Simulation summary

CrFeCoO4 (space group Imma), at 600 K / r²SCAN+U / frequency below which phonons contribute 50% of κ_L 79 cm⁻¹ / frequency below which phonons contribute 90% of κ_L 239 cm⁻¹
Ni12Ca2P7 (space group P-6) / r2SCAN / density of electronic states at ε_F 0.70 per eV per atom
Nb3Sb2Te5 (space group I-43m), p-type conduction / HSE06+SOC / peak τ-scaled power factor σS²/τ at room temperature 13 ×10¹⁰ W/(m K² s) / peak τ-scaled power factor σS²/τ at 600 K 31 ×10¹⁰ W/(m K² s) / peak τ-scaled power factor σS²/τ at 900 K 40 ×10¹⁰ W/(m K² s)
CaFe2O4-type La2BaO4, vacant oxygen site, site 4c at 0.49 0.25 0.28 / r²SCAN with HSE06 band edges (remark: further charges may be stable) / luminescence band width at room temperature for capture of a hole by the defect with charge +1 0.50 eV
Ti3Al2Si2O13 (space group P31m) / a fit to the RPA's screening (on r²SCAN's bands) / inverse screening length 1.39 Å⁻¹
a-SiO2-MgO (47 mol% MgO, balance SiO2) / r²SCAN+rVV10 (remark: a learned potential made the glass) / dens. 2.71 g/cm3
AgNa2F3 (space group Immm) / PBEsol / min. optical phonon freq. at Γ (imag. as negative) 75.97 cm⁻¹ / average high-frequency dielectric constant 2.634 / directionally averaged long-wavelength refractive index 1.623
SnInPd6 (space group P4/mmm) / r2SCAN / n(Pd 4d) per atom summed over filled states 9.4 / centre of gravity of the occupied Pd 4d states with respect to the Fermi energy -2.54 eV / n(In 5s) per atom summed over filled states 1.1 / centre of gravity of the occupied In 5s states with respect to the Fermi energy -5.86 eV / n(In 5p) per atom summed over filled states 1.9 / centre of gravity of the occupied In 5p states with respect to the Fermi energy -3.59 eV
In2Hf6N (space group Fm-3m) / r2SCAN / cell volume per atom 19.5 Å3/atom
Zr5Mn4Ir (space group P4/mmm) / r2SCAN / E_form -0.19 eV per atom
ZnNi12Cr3 (space group P4/mmm) / r2SCAN / net magnetization 0.31 μ_B/atom
MgB2C2 (space group Cmce), Al on Mg's site, site 8d at 0.15 0 0, in the growth that favours it most / r²SCAN with HSE06 band edges / ΔE_f(q = +1) with the Fermi energy at the VBM -0.47 eV / ΔE_f(q = 0) with the Fermi energy at the VBM 1.37 eV
IrCuSiS4 (space group Imma) / r2SCAN / C11 205 GPa / C12 61.8 GPa / C13 77.5 GPa / C22 216 GPa / C23 87.6 GPa / C33 189 GPa
HfCaO3 (space group R3c) / LDA / min. optical phonon freq. at Γ (imag. as negative) 165.4 cm⁻¹
Cu6La2P3 (space group P-62m) / r2SCAN / reflectivity for light of wavelength 450 nm 45 % / reflectivity for light of wavelength 550 nm 44 % / reflectivity for light of wavelength 633 nm 43 % / reflectivity for light of wavelength 650 nm 42 %
C6H6N2O (space group P21/c) / r²SCAN+rVV10 / effective mass of holes at 15° to the ab-plane normal 3.3 m0 / effective hole mass parallel to b 15 m0 / hole effective mass m_h* at 15° from [100] 20 m0
K5PaO5 (space group C2/m) / r²SCAN+SOC / r2SCAN E_g w/ SOC 2.35 eV
Pb3O2I2 (space group Pnma) / r²SCAN+rVV10 / elastic shear modulus 10.5 GPa / elastic modulus 27.5 GPa / transverse contraction ratio 0.31 / mass per unit volume 7.57 g/cm3 / bulk modulus (K) 22.3 GPa / A^U 1.5
Ag2BaSiSe4 (space group I-42m) / r²SCAN+rVV10 / basal-plane hole effective mass 0.37 m0 / effective hole mass along the crystallographic c axis 0.68 m0
NaAlTe2 (space group P3121), (0001) surface / r2SCAN / surface energy 0.31 J/m²
Au2Ca2Sr (space group P4/mbm) / r2SCAN / density of electronic states at ε_F 0.79 per eV per atom
SnBeAsP (space group I212121), conduction electrons / HSE06+SOC / Seebeck coefficient (1e+18 cm⁻³ doping, 900 K) -634 μV K⁻¹ / Seebeck coefficient (1e+19 cm⁻³ doping, 900 K) -437 μV K⁻¹ / Seebeck coefficient (1e+20 cm⁻³ doping, 900 K) -252 μV K⁻¹ / Seebeck coefficient (1e+21 cm⁻³ doping, 900 K) -127 μV K⁻¹
β-GaInO3 / NEVPT2 / Cr³⁺ ⁴T2 band energy 1.93 eV / E(⁴T_1(F)) of Cr³⁺ 2.94 eV
Zn6Ti5Zr (space group Immm) / r2SCAN / n(Zr 4d) per atom summed over filled states 3.7 / centre of gravity of the occupied Zr 4d states with respect to the Fermi energy -1.82 eV / n(Ti 3d) per atom summed over filled states 3.2 / centre of gravity of the occupied Ti 3d states with respect to the Fermi energy -1.40 eV / n(Zn 3d) per atom summed over filled states 9.9 / centre of gravity of the occupied Zn 3d states with respect to the Fermi energy -7.34 eV
D022 Al3Hf, (101) surface plane / r2SCAN / electron work function 4.37 eV
Li5SbS4 (space group Immm) / r2SCAN / mean atoms-in-molecules (AIM) charge on Li 0.89 e / mean atoms-in-molecules (AIM) charge on Sb 1.27 e / mean atoms-in-molecules (AIM) charge on S -1.42 e
arsenopyrite-type RhP2 (space group P21/c), P vacancy, site 4e at 0.34 0.62 0.13, in the growth that favours it most / r²SCAN with HSE06 band edges (remark: further charges may be stable) / ΔE_f(q = +1) with the Fermi energy at the VBM 2.09 eV / ΔE_f(q = 0) with the Fermi energy at the VBM 2.53 eV / ΔE_f(q = -1) with the Fermi energy at the VBM 3.13 eV / ΔE_f(q = -2) with the Fermi energy at the VBM 4.22 eV / ΔE_f(q = -3) with the Fermi energy at the VBM 5.31 eV
Mg3TiNi2 (space group Fd-3m) / r2SCAN / L* (CIELAB colour) 82 / a* (CIELAB colour) -3 / CIE b* -3 / C* 5
In2Cu2SeS3 (space group C2), conduction electrons / HSE06+SOC / peak τ-scaled power factor σS²/τ at room temperature 1.4 ×10¹⁰ W/(m K² s) / peak τ-scaled power factor σS²/τ at 600 K 3.9 ×10¹⁰ W/(m K² s) / peak τ-scaled power factor σS²/τ at 900 K 6.9 ×10¹⁰ W/(m K² s)
K3Sc3Se2STe3 (space group Cm), +1.6% uniaxial strain along [100], other dimensions held / PBEsol / strain-induced change in total energy 1.609 meV/atom / uniaxial tensile stress (negative in compression) 1.151 GPa
sphalerite (ZnS) / rev-vdW-DF2 / polycrystalline shear modulus G 33.0 GPa / Young's modulus of a randomly oriented polycrystal 86.1 GPa / ν (polycrystalline) 0.303 / second-order elastic constant C11 99.4 GPa / second-order elastic constant C12 59.6 GPa / second-order elastic constant C13 59.6 GPa [experiment: shear modulus 30.9 GPa (isotropic average of measured elastic constants), Young's modulus 87.6 GPa, Poisson's ratio 0.29 (sphalerite, CVD material), C11 102 GPa (sphalerite, single crystal, 298 K), C12 64.75 GPa (cubic, single crystal, 293 K)]
Ti3SeCl7 (space group P3) / r²SCAN+U+rVV10 / E_form -1.79 eV per atom